| compound | symmetry | case | lab value | method | electronic specific heat coefficient [mJ/(mol K²)] |
|---|---|---|---|---|---|
| Zr2VMnGe2 | No. 115 | (001) face, 7.1-Å-thick slab | - | PBEsol+DMFT | 20.970 |
| D022 VPt3 | No. 139 | - | - | PBEsol+DMFT | 17.040 |
| PdTl2 | No. 140 | - | - | PBEsol+DMFT | 2.721 |
| Co4Pd3Ni3 | No. 156 | - | - | PBEsol+DMFT | 221.5 |
| Sr3MnN3 | No. 176 | ε_biax = -0.5% in the (0001) plane | - | PBEsol+DMFT | 48.930 |
| HfMoTe4 | P2 | - | - | PBEsol+DMFT | 10.392 |
| Ti2AgAu | No. 25 | periodic 3/3 multilayer | - | PBEsol+DMFT | 27.864 |
| ScNbMnFe | No. 215 | - | - | PBEsol+DMFT | 16.772 |
| HfTaCoNi | No. 38 | - | - | PBEsol+DMFT | 5.456 |
| Ni5Al3 | No. 65 | - | - | PBEsol+DMFT | 12.744 |
| CdI2-type vanadium ditelluride (VTe2) | - | - | - | PBEsol+DMFT | 15.129 |
| C49-titanium disilicide (TiSi2) | - | - | TiSi2 (face-centred orthorhombic, Fddd): Sommerfeld coefficient = 3.36 mJ/(mol K²) (single crystal, low-temperature heat capacity) | PBEsol+DMFT | 1.806 |
| RuAu5 | Cmmm | - | - | PBEsol+DMFT | 25.554 |
| Ti2MnIr2PdAl2 | No. 115 | - | - | PBEsol+DMFT | 7.520 |
| TaMn2Cr3 | No. 38 | - | - | PBEsol+DMFT | 17.472 |
| Mn4PAs3 | Pm | +1.2% uniaxial strain along [001] | - | PBEsol+DMFT | 79.184 |
| VMnFeGa | No. 215 | - | - | PBEsol+DMFT | 18.028 |
| Rh2Ga2Sn | No. 164 | - | - | PBEsol+DMFT | 6.935 |
| TiRh3 | No. 221 | - | Sommerfeld coefficient = 11.4 mJ/(mol K²) (low-temperature specific heat) | PBEsol+DMFT | 9.452 |
| Ti2Ag3 | No. 129 | (110) face, 4.7-Å-thick slab | - | PBEsol+DMFT | 37.370 |
| AlB2-type NbB2 | P6/mmm | +4.5% shear strain between [1-100] and [11-20] | NbB2 (P6/mmm): Sommerfeld coefficient = 2.22 mJ/(mol K²) (roughly, below 10 K, by relaxation calorimetry, on a polycrystal) | PBEsol+DMFT | 2.607 |
| Mg2Co2Ge | No. 127 | - | - | PBEsol+DMFT | 15.250 |
| ZrPdSi | P-62m | - | - | PBEsol+DMFT | 2.220 |
| WNbSi4C6 | P3m1 | - | - | PBEsol+DMFT | 13.49 |